Calculated properties

tetragonal TiNbCAs in P4/mmm, no. 123; GGA-PBE; density of states within about 0.2 eV of the Fermi level 0.570 states/eV per atom; mean Fermi velocity 5.301 10⁵ m/s
tetragonal CsNi$_2$OF$_5$ in I$\bar{4}$m2, no. 119; r2SCAN+U (remark: the magnetic order is undecided); net moment 0.44 μB/atom
cubic HfCu$_2$In in Fm$\bar{3}$m, no. 225; PET-OMAD-S (machine-learned potential) (remark: without LO-TO splitting); top optical phonon 171 cm-1
cubic CoAgAl$_2$ in Fm$\bar{3}$m, no. 225; GGA-PBEsol; volume 13.5 Å³/atom
SrPdSn3 in I4mm; r²SCAN; bulk modulus 64 GPa
monoclinic Na$_2$GeSe$_2$ in P2$_1$/m, no. 11; r²SCAN; net moment 0.00 μB/atom
hexagonal Zr$_2$RuC in P6$_3$/mmc, no. 194; MACE-MPA-0 (machine-learned potential); elastic constant C44 37.08 GPa; Poisson's ratio (Hill average) 0.328; longitudinal speed of sound in a polycrystal 5.354 km/s; transverse speed of sound in a polycrystal 2.706 km/s; elastic Debye temperature 360.7 K
K2Sr2ThO5 in C2/m; r²SCAN; net moment 0.00 μB/atom
triclinic BaI$_4$ in P$\bar{1}$, no. 2; at 0 K, the Pockels tensor; largest clamped Pockels coefficient r 0.00 pm/V; clamped n³r over the permittivity along the field in the best direction 0.00 pm/V; largest clamped n³r 0.00 pm/V
wurtzite GaSb in P63mc; HSE; calculated smallest direct gap 0.445 eV; vs measured: GaSb (P63mc): band gap 0.84 eV (nanostructure, monochromated valence EELS onset)
zinc-blende BeTe; TASK; mean electron mass 0.35 m_e
tetragonal ZrOS in P4/nmm, no. 129; r²SCAN; density 5.59 g/cm³; energy above competing phases 29 meV/atom; cohesive energy 6.60 eV/atom; vs measured: ZrOS (phase not stated): density 4.87 g/cm³
monoclinic BaHfV$_2$O$_8$ in C2/m, no. 12; r²SCAN; density 4.62 g/cm³; energy above competing phases -11 meV/atom; cohesive energy 6.47 eV/atom
monoclinic K$_2$HfS$_2$F$_2$ in C2/m, no. 12; HSE; calculated band gap 2.90 eV
LaI3 in P63/m; GGA-PBEsol; density 5.679 g/cm³; mean distance to the nearest neighbour 3.273 Å; lattice constant a 8.700 Å; lattice constant c 4.636 Å; mean distance from the I site to its 3 nearest neighbours 3.331 Å; vs measured: LaI3 (orthorhombic, Cmcm): density 5.6 g/cm³ (298 K)
rock-salt LaP; WC; density of states within about 0.4 eV of the Fermi level 0.159 states/eV per atom
Ir2RhAg in P3m1; r²SCAN; density of states within about 0.2 eV of the Fermi level 0.942 states/eV per atom; mean Fermi velocity 4.672 10⁵ m/s; shear modulus (Hill average) 102.2 GPa; Young's modulus (Hill average) 269.4 GPa; elastic constant C11 486.2 GPa; elastic constant C12 170.7 GPa
tetragonal AlPS$_4$ in P$\bar{4}$2c, no. 112; r²SCAN; mean electron mass 0.82 m_e
SrBe2(PO4)2 in P-3; HSE; calculated least direct gap 8.05 eV
2H-LiTaSe$_2$; r²SCAN; density 7.92 g/cm³; energy above competing phases 42 meV/atom; cohesive energy 4.75 eV/atom
tetragonal KF$_3$ in P4/mbm, no. 127; r²SCAN; volume 15.6 Å³/atom
hexagonal HfAuGa in P$\bar{6}$m2, no. 187; r²SCAN; density 13.63 g/cm³; energy above competing phases -23 meV/atom; cohesive energy 4.80 eV/atom; states at Fermi level 0.29 per eV per atom
orthorhombic MgGe$_2$ in Cmcm, no. 63; r²SCAN; net moment 0.00 μB/atom
rhombohedral BiNi$_3$O$_6$ in R3, no. 146; r2SCAN+U; density 7.48 g/cm³; energy above competing phases 39 meV/atom; states at Fermi level 0.20 per eV per atom
UTeO6 in P21/c; HSE06+D3; calculated least direct gap 4.52 eV; density 6.12 g/cm³; energy above competing phases 101 meV/atom
orthorhombic AgBi$_3$O$_4$Cl$_2$ in Amm2, no. 38; r²SCAN; net moment 0.00 μB/atom
tetragonal CsKLaTaO$_5$ in P4/nmm, no. 129; r²SCAN; density 5.91 g/cm³; cohesive energy 6.03 eV/atom
rhombohedral Sr$_3$Ge$_2$O$_4$Te$_3$ in R3m, no. 160; r²SCAN; electronic permittivity by r2SCAN 5.01
triclinic Ag$_3$Co$_2$F$_7$ in P1, no. 1; r2SCAN+U; density 6.12 g/cm³; energy above competing phases 17 meV/atom
monoclinic MgScAlO$_4$ in P2/m, no. 10; GGA-PBE; net moment 0.00 μB/atom
TaNb5C3N3 in Cm; r²SCAN (remark: doubtful: it includes the strain energy of another functional's geometry); energy of formation -0.92 eV/atom
tetragonal MgNi$_2$Si$_2$ in I4/mmm, no. 139; r²SCAN; phonon-limited resistivity at 300 K along the best direction in r2SCAN 14.36 μΩ cm; ratio of the highest to the lowest resistivity by direction in r2SCAN 1.08; phonon-limited resistivity at 77 K by Ziman's formula in r2SCAN 2.24 μΩ cm; rise of the phonon-limited resistivity with temperature at 300 K in r2SCAN 0.379 % per K; Drude lifetime of the electrons at 300 K in r2SCAN 10.7 fs; plasma energy in r2SCAN 5.50 eV